First-principles data

LaSn3(111) on Na2S(111)
functional: r2SCAN+rVV10
minimum atom–atom distance between film and substrate: 3.03 Å
interface dipole barrier: 1.38 eV

Rb2ZrTe3 [C2/c]
functional: r2SCAN+rVV10
formation energy per atom: -1.21 eV atom⁻¹

CsOsC3O3Cl3 [P2_1/c]
functional: r2SCAN meta-GGA
V/N: 23.8 A^3/atom
measured: volume 22.81 Å³/atom (diffraction)

RbKAuP [Ama2]
functional: GGA-PBEsol
compression modulus: 23 GPa

InVO2 [C2/m]
functional: r2SCAN+U
electric field gradient (EFG) Vzz at indium nuclei: 6.56 ×10²¹ V/m²
asymmetry parameter η of the In EFG tensor: 0.46
In quadrupolar coupling magnitude: 122 MHz
highest In NQR frequency: 20.0 MHz
electric field gradient (EFG) Vzz at vanadium nuclei: -7.47 ×10²¹ V/m²
asymmetry parameter η of the V EFG tensor: 0.68

K2NaCoH6 [Fm-3m]
functional: r2SCAN meta-GGA
shortest Co–H bond length: 1.57 Å
shortest Na–H bond length: 2.35 Å
shortest K–H bond length: 2.80 Å

Ti2Ga2Al [P4/m]
functional: r2SCAN meta-GGA
compression modulus: 120 GPa

Cu2HfTe2Se [C2/m], Cu vacancy, site 4i at 0.29 0 0.58
functional: HSE06 hybrid DFT
(0/-1) thermodynamic transition level above the valence band edge: 0.02 eV
(0/-1) thermodynamic transition level below the conduction band edge: 0.86 eV